* zinc-blende ZnSe in F-43m, #216, -0.75% isotropic strain within the (001) plane: r2SCAN+D3(BJ) direction-averaged hole mass mh (harmonic mean) 0.282 m_e, strain energy 0.656 meV per atom, mean biaxial stress (tension positive) -0.653 GPa; vs experiment: unstrained ZnSe (zincblende, F-43m): hole mass = 0.6 m_e
* rhombohedral ordered CdS0.6Se0.4 in R3m, #160, +1.5% axial strain along [0001] at fixed cross-section: GGA-PBEsol direction-averaged hole mass mh (harmonic mean) 0.234 m_e, strain energy 1.278 meV per atom, tension-positive uniaxial stress 1.345 GPa
* hexagonal InS (indium monosulfide) in P63/mmc, #194, isolated sheet, 2L: r2SCAN+D3(BJ) direction-averaged hole mass mh (harmonic mean) 4.877 m_e
* trigonal ordered AlP0.5Sb0.5 in P3m1, #156, -1.5% isotropic strain within the (0001) plane: GGA-PBEsol direction-averaged hole mass mh (harmonic mean) 0.263 m_e, strain energy 5.139 meV per atom, mean biaxial stress (tension positive) -2.243 GPa
* tetragonal AuI (gold(I) iodide) in P42/ncm, #138, isolated sheet, thickness 1 layer: r2SCAN+rVV10 direction-averaged hole mass mh (harmonic mean) 0.410 m_e
* tetragonal PbTiO3 (lead titanate) in P4mm, #99: r²SCAN direction-averaged hole mass mh (harmonic mean) 0.513 m_e
* β-lithium antimonide: GGA-PBE direction-averaged hole mass mh (harmonic mean) 0.277 m_e
* zinc-blende cadmium telluride, +1.2% isotropic strain within the (001) plane: GGA-PBEsol direction-averaged hole mass mh (harmonic mean) 0.128 m_e, Voigt–Reuss–Hill shear modulus 14.10 GPa, E_Hill 37.85 GPa, strain energy 1.110 meV per atom, mean biaxial stress (tension positive) 0.464 GPa; vs experiment: unstrained CdTe (F-43m): hole mass = 0.72 mₑ (of the heavy hole), shear modulus = 14 GPa (polycrystal, 298 K); unstrained CdTe (zincblende, F-43m): Young's modulus = 37 GPa
* ZrHf3O8 in C222: WC (remark: doubtful) direction-averaged hole mass mh (harmonic mean) 1.851 m_e
* monoclinic zirconia, +0.75% isotropic strain within the (001) plane: LDA (remark: doubtful) direction-averaged hole mass mh (harmonic mean) 2.427 m_e
* LiScS2 in R-3m, at 8 GPa: GGA-PBEsol direction-averaged hole mass mh (harmonic mean) 0.643 m_e
* antifluorite Na2Se in Fm-3m: PBEsol+SOC direction-averaged hole mass mh (harmonic mean) 0.694 m_e
* cubic MgO (magnesium oxide) in Fm-3m, #225, at 3 gigapascals: GGA-PBEsol direction-averaged hole mass mh (harmonic mean) 0.847 m_e, Voigt–Reuss–Hill shear modulus 131.9 GPa, E_Hill 314.2 GPa, elastic stiffness constant C11 318.9 GPa, elastic stiffness constant C12 95.17 GPa; vs experiment: MgO (Fm-3m) at ambient pressure: shear modulus = 130 GPa, Young's modulus = 303.4 GPa (ceramic), C11 = 297.08 GPa (single crystal, 298 K); MgO (periclase, Fm-3m) at ambient pressure: C12 = 93 GPa (single crystal, 298 K)
* HfSiC2 in P3m1: GGA-PBEsol (remark: doubtful) direction-averaged hole mass mh (harmonic mean) 0.976 m_e
* cubic spinel zinc silicate: GGA-PBEsol direction-averaged hole mass mh (harmonic mean) 1.119 m_e
* orthorhombic ordered W0.75Mo0.25Se2 in Imm2, #44, +0.5% isotropic strain within the (001) plane: GFN1-xTB (tight binding) direction-averaged hole mass mh (harmonic mean) 0.810 m_e, strain energy 0.394 meV per atom, mean biaxial stress (tension positive) 0.627 GPa
* low cristobalite (silica): GGA-PBEsol direction-averaged hole mass mh (harmonic mean) 1.773 m_e, Voigt–Reuss–Hill shear modulus 39.76 GPa, E_Hill 61.27 GPa, elastic stiffness constant C11 52.31 GPa, elastic stiffness constant C12 2.99 GPa; vs experiment: shear modulus = 39.1 GPa (α-cristobalite, 298 K, Voigt-Reuss-Hill average), Young's modulus = 65 GPa (low cristobalite, 296 K), C11 = 59.4 GPa (Brillouin scattering), C12 = 3.8 GPa (Brillouin scattering)
* cubic boron arsenide in F-43m, #216, +1.2% isotropic strain within the (001) plane: PBE+D3 direction-averaged hole mass mh (harmonic mean) 0.223 m_e, strain energy 3.612 meV per atom, mean biaxial stress (tension positive) 3.481 GPa
* rhombohedral ordered Ge0.5Si0.5C in R3m, #160, +1.6% isotropic strain within the (0001) plane: GGA-PBE direction-averaged hole mass mh (harmonic mean) 0.364 m_e, strain energy 8.417 meV per atom, mean biaxial stress (tension positive) 6.924 GPa
* calcite calcium carbonate in R-3c, #167: PBE+D3(BJ) direction-averaged hole mass mh (harmonic mean) 2.504 m_e
* 3R-copper gallium oxide: GGA-PBEsol (remark: doubtful) direction-averaged hole mass mh (harmonic mean) 1.559 m_e
* hexagonal AgAlO2 (silver aluminate) in P63/mmc, #194: GGA-PBEsol (remark: doubtful) direction-averaged hole mass mh (harmonic mean) 3.496 m_e
* cubic B4As3N in P-43m, #215: r²SCAN direction-averaged hole mass mh (harmonic mean) 0.240 m_e, enthalpy of mixing ΔH_mix from the F-43m end members BN and BAs 481.5 meV per atom
* Sb4Se3S3 in Pmn21: PBE+D3(BJ) direction-averaged hole mass mh (harmonic mean) 1.397 m_e
* rhombohedral Sc2InY2N5 in R-3m, #166: LAK direction-averaged hole mass mh (harmonic mean) 0.456 m_e
* chalcopyrite magnesium germanium phosphide: GGA-PBEsol direction-averaged hole mass mh (harmonic mean) 0.266 m_e
* tetragonal Li2CN2 (lithium cyanamide) in I4/mmm, #139, +3% isotropic strain within the (001) plane: LDA direction-averaged hole mass mh (harmonic mean) 1.079 m_e, strain energy 3.799 meV per atom, mean biaxial stress (tension positive) 2.005 GPa
* cubic CaSiF6 (calcium hexafluorosilicate) in Fm-3m, #225: GGA-PBEsol (remark: doubtful) direction-averaged hole mass mh (harmonic mean) 4.688 m_e
* tetragonal Sc2InN3 in I4/mmm, #139, (001) biaxial strain, ε∥ = +1.5%, ε⊥ = 0: GGA-PBEsol (remark: doubtful) direction-averaged hole mass mh (harmonic mean) 0.373 m_e
* MgZnSSe in Pmm2, +0.8% biaxial strain in the (010) plane: PW91 direction-averaged hole mass mh (harmonic mean) 0.420 m_e, strain energy 0.889 meV per atom, mean biaxial stress (tension positive) 0.717 GPa
* tetragonal ordered In0.5Al0.5P in P-4m2, #115: GGA-PBE direction-averaged hole mass mh (harmonic mean) 0.259 m_e
* 3C-silicon carbide, -1.2% isotropic strain within the (001) plane: LDA (remark: doubtful) direction-averaged hole mass mh (harmonic mean) 0.511 m_e; vs experiment: unstrained SiC (3C, F-43m): hole mass = 0.45 m_e